Compound & Symmetry & Functional & Result & observed \\
\hline
Hg$_3$Cs$_2$I$_8$ & Cm, No. 8 & HSE06 hybrid DFT & electronic part of the relative permittivity (ε$_{el}$) 4.07; index of refraction (n) 2.02; linear birefringence 0.059; sub-bandgap reflectance 0.114; electronic polarisability 69.9 Å³ per formula unit & - \\
BaCl2 & P-62m & HSE06 hybrid DFT & electronic part of the relative permittivity (ε$_{el}$) 3.07; index of refraction (n) 1.75; linear birefringence 0.020; sub-bandgap reflectance 0.075; electronic polarisability 8.42 Å³ per formula unit & BaCl2 (monoclinic): refractive index 1.736 (at 589 nm) \\
NaSn2(AsO4)3 & R-3c & HSE06 hybrid DFT & electronic part of the relative permittivity (ε$_{el}$) 2.79; index of refraction (n) 1.67; linear birefringence 0.015; sub-bandgap reflectance 0.063; electronic polarisability 23.8 Å³ per formula unit & - \\
Mo$_3$ThRb$_2$O$_{12}$ & C2/c, No. 15 & r2SCAN meta-GGA & electronic part of the relative permittivity (ε$_{el}$) 3.31; ionic dielectric constant 6.12; index of refraction (n) 1.82; linear birefringence 0.100; sub-bandgap reflectance 0.084; electronic polarisability 30.9 Å³ per formula unit & - \\
orthorhombic perovskite ScLaO$_3$ & - & HSE06 hybrid DFT & electronic part of the relative permittivity (ε$_{el}$) 4.30; index of refraction (n) 2.07; linear birefringence 0.038; sub-bandgap reflectance 0.122; electronic polarisability 8.33 Å³ per formula unit & ScLaO3 (Pnma): refractive index 2.11 (film, ellipsometry at 400 nm) \\
NaInBr4 & P212121 & HSE06 hybrid DFT & electronic part of the relative permittivity (ε$_{el}$) 3.18; index of refraction (n) 1.78; linear birefringence 0.023; sub-bandgap reflectance 0.079; electronic polarisability 18.9 Å³ per formula unit & - \\
As2 Mo1 O9 Rb2 & #2 & HSE06 hybrid DFT & electronic part of the relative permittivity (ε$_{el}$) 2.77; index of refraction (n) 1.66; linear birefringence 0.122; sub-bandgap reflectance 0.062; electronic polarisability 21.1 Å³ per formula unit & - \\
Cs4Zn3F10 & Cmce & HSE06 hybrid DFT & electronic part of the relative permittivity (ε$_{el}$) 2.27; index of refraction (n) 1.51; linear birefringence 0.003; sub-bandgap reflectance 0.041; electronic polarisability 22.0 Å³ per formula unit & - \\
Zn3CoAl8O16 & P-4m2 & HSE06 hybrid DFT & electronic part of the relative permittivity (ε$_{el}$) 3.18; index of refraction (n) 1.78; linear birefringence 0.000; sub-bandgap reflectance 0.079; electronic polarisability 26.6 Å³ per formula unit & - \\
MoY$_2$O$_6$ & P4$_2$/mnm, No. 136 & HSE06 hybrid DFT & electronic part of the relative permittivity (ε$_{el}$) 4.52; index of refraction (n) 2.13; linear birefringence 0.072; sub-bandgap reflectance 0.130; electronic polarisability 15.6 Å³ per formula unit & - \\
Sb$_2$AsSe$_2$ & C2/m, No. 12 & r2SCAN and r2SCAN+rVV10 & electronic part of the relative permittivity (ε$_{el}$) 18.6; ionic dielectric constant 33.8; index of refraction (n) 4.31; linear birefringence 0.620; sub-bandgap reflectance 0.389; electronic polarisability 27.1 Å³ per formula unit & - \\
IrPS & P2$_1$3, No. 198 & r2SCAN meta-GGA & electronic part of the relative permittivity (ε$_{el}$) 13.0; ionic dielectric constant 2.60; index of refraction (n) 3.61; linear birefringence 0.000; sub-bandgap reflectance 0.320; electronic polarisability 8.69 Å³ per formula unit & - \\